Task: estimate the PBEsol+DMFT result for trigonal InMnVF₆ (P312, No. 149).
Answer: largest screened d-shell local moment in the paramagnetic phase 4.912 μB and largest instantaneous d-shell moment m_inst 4.921 μB

Q: What does HSE06 give for Cs2TlCuF6 (Fm-3m)?
A: The calculated direct band gap is 1.70 eV and the calculated E_gap with SO coupling is 1.68 eV.

Q: What does PET-MAD-S 1.6 (machine-learned potential) give for cubic TaIrSi (F4̄3m, No. 216)?
A: The atomic volume is 17.4 A^3/atom.
Experimentally, TaIrSi (Pnma) has a volume of 14.64 Å³/atom (diffraction).

Task: estimate the r2SCAN result for orthorhombic calcium metaplumbate (CaPbO₃) (Pnma, No. 62).
Answer: formation enthalpy -1.95 eV/atom

Q: What does r2SCAN give for triclinic SrCu₂SiSSe₃ (P1, No. 1)?
A: The atomic volume is 22.7 A^3/atom.

Task: estimate the PET-OMAD-S (machine-learned potential) result for 4H-silicon carbide (P6₃mc, No. 186).
Answer: atomic volume 10.4 A^3/atom
When SiC (27-layer polytype, R3m) is measured, the volume is 10.34 Å³/atom (diffraction).

Q: What does PBEsol give for orthorhombic PbZn₃Se₂Te₂ (Amm2, No. 38) (remark: without LO-TO splitting)?
A: The highest-frequency Γ mode without LO–TO splitting is 217 cm^-1.

Q: What does r2SCAN give for a dilute Co solute in monoclinic CaPdSi (P2₁/c, No. 14) (remark: it replaces Pd; with a chemical potential of -1.19 eV for the replaced atom)?
A: The dissolution energy from the elemental solute is 0.22 eV.

Task: estimate the r2SCAN result for orthorhombic Sc₆Rh₅Ir (Cmmm, No. 65).
Answer: formation enthalpy -1.08 eV/atom

Q: What does r2SCAN + spin-orbit coupling give for tetragonal Nb₂Co₂Pd (P4/mbm, No. 127)?
A: The local orbital moment on Co for spin quantisation along the a axis is 0.029 μB.

Task: estimate the r2SCAN + spin-orbit coupling result for orthorhombic Fe₁₄RuIr (Cmmm, No. 65).
Answer: κ (magnetic hardness) 0.41, upper bound on (BH)_max 1001 kJ/m³ and spin contribution to the magnetization 2.37 T

Task: estimate the PET-OMat-S (machine-learned potential) result for hexagonal LaAuSn (P6₃mc, No. 186) (biaxially strained by +2% in the (0001) plane).
Answer: E_strained − E_unstrained 8.663 meV per atom and mean in-plane normal stress in the tension-positive convention 2.609 GPa

Task: estimate the r2SCAN+rVV10 result for monoclinic (HCl)₂(SeCl₄) (C2/c, No. 15).
Answer: distance to the convex hull 25 meV per atom, atomization energy per atom 2.24 eV/atom and ρ_calc 2.36 g/cm3

Task: estimate the r2SCAN result for SrGaPO (P63mc).
Answer: atomic volume 19.6 A^3/atom

Q: What does r2SCAN give for orthorhombic LiGaSiO₄ (Pna2₁, No. 33)?
A: The unsigned quadrupole coupling constant (QCC) of Ga is 5.13 MHz, the Ga NQR frequency ν_NQR (highest line) is 2.84 MHz, the Vzz at the Si nucleus is -0.93 ×10²¹ V/m² and the ηQ(Si) is 0.43.

Q: What does HSE06 give for orthorhombic La₂Fe₂CoPtB₄ (C222, No. 21) (uniaxial ε_[001] = +1.5%, ε⊥ = 0)?
A: The calculated band gap is 0.00 eV.

Task: estimate the PBEsol+DMFT result for the (10-10) surface of AgCrTe2 (R-3m) (3.4 Å film).
Answer: largest screened d-shell local moment in the paramagnetic phase 4.199 μB and largest instantaneous d-shell moment m_inst 4.305 μB

Task: estimate the r2SCAN shifted to the HSE06 gap + spin-orbit coupling result for Li(NH3)At (P21).
Answer: index of refraction for b-polarized light (589 nm) 1.84, refractive index along c* at a wavelength of 589 nm 1.88 and index of refraction for a-polarized light (589 nm) 1.90

Task: estimate the r2SCAN+rVV10 result for tetragonal AuCu₃Al₂ (001) (I4₁/amd, No. 141) (11.5 Å thick) (remark: doubtful).
Answer: DOS near EF (about ±0.2 eV) 0.376 states/eV per atom

Task: estimate the HSE06 + spin-orbit coupling result for a Ga₀.₁₈₇₅Al₀.₈₁₂₅P/In₀.₁₈₇₅Al₀.₆₈₇₅Ga₀.₁₂₅P heterostructure (substrate: GaP(001)).
Answer: conduction band discontinuity ΔEc (positive if higher in In₀.₁₈₇₅Al₀.₆₈₇₅Ga₀.₁₂₅P) 0.030 eV, valence band discontinuity ΔEv (positive if higher in Ga0.1875Al0.8125P) -0.159 eV, calculated band gap Eg of Ga0.1875Al0.8125P 2.208 eV and calculated band gap Eg of In₀.₁₈₇₅Al₀.₆₈₇₅Ga₀.₁₂₅P 2.079 eV

Task: estimate the HSE06 result for rhombohedral Hf₃Si₄C₇ (R3m, No. 160) (in the Ti₃Si₄C₇ lattice).
Answer: calculated smallest valence-to-conduction band gap at the same k-point 1.550 eV

Task: estimate the r2SCAN result for hexagonal Ba₂Cd₆Sn₃ (P6̄2m, No. 189).
Answer: total magnetic moment per atom 0.00 Bohr magnetons per atom

Q: What does r2SCAN+rVV10 give for monoclinic C₁₀H₁₀N₂O₂S (Cc, No. 9)?
A: The electron effective mass is 3.60 m_0.

Q: What does r2SCAN+rVV10 give for monoclinic KSbTeSe (110) (P2₁/c, No. 14)?
A: The γ_surf is 0.22 J m⁻².

Task: estimate the r2SCAN result for Si(001) with a Zr₃Si₂ overlayer, with Se segregation.
Answer: interface energy 0.72 J m⁻²

Task: estimate the r2SCAN result for PdF4 (R-3).
Answer: calculated band gap 0.67 eV

Task: estimate the r2SCAN result for orthorhombic Ca₂AlF₇ (Pnma, No. 62).
Answer: electron polaron coupling constant α 4.15, electron polaron binding energy 249 meV, polaronic electron mass 1.6 m_0 and average LO phonon energy 56 meV

Task: estimate the r2SCAN+U result for Ce2Te4O11 (C2/c).
Answer: shear modulus G 32.6 GPa, modulus of elasticity in tension 80.5 GPa, Poisson's ratio 0.23, ρ_calc 5.98 g/cm3, bulk modulus of elasticity 45.4 GPa and universal elastic anisotropy index 1.1

Q: What does PBE0 give for HgS (R3m) (on the lattice of CdS)?
A: The calculated band gap is 1.02 eV.
As measured, unstrained HgS (hexagonal, P3121) has a band gap of 2.0 eV (300 K).

Q: What does r2SCAN+rVV10 give for a-(TeO₂)₀.₇(WO₃)₀.₂(La₂O₃)₀.₁ (remark: a learned potential made the glass)?
A: The density d is 5.93 g/cm3.

Task: estimate the r2SCAN+rVV10 result for triclinic InSe₃ (P1, No. 1).
Answer: In-projected mean phonon frequency 120 cm^-1 and Se-projected mean phonon frequency 135 cm^-1

Q: What does r2SCAN give for trigonal KMoTeO₆ (P3̄1c, No. 163)?
A: The formation enthalpy is -1.68 eV/atom.